Calculated properties

r2SCAN meta-GGA gives Zr2In3 (space group P4/m) a volume of 22 Å³/atom. r2SCAN+rVV10 gives BaCoO3 (space group Cmcm) a volume of 15 Å³/atom. Experimentally, BaCoO3 (P-6m2) has a volume of 13.11 Å³/atom (diffraction). PET-OMat-S+D3(BJ) (machine-learned potential) gives ordered CuScS0.5Te1.5 (space group C2) ((100) biaxial strain, ε = +1.5%) a volume of 23 Å³/atom. r2SCAN meta-GGA predicts that ordered Cd0.2Hg0.8Se0.4Te0.6 (space group C2/m) (at 6 gigapascals) has a volume of 24 Å³/atom.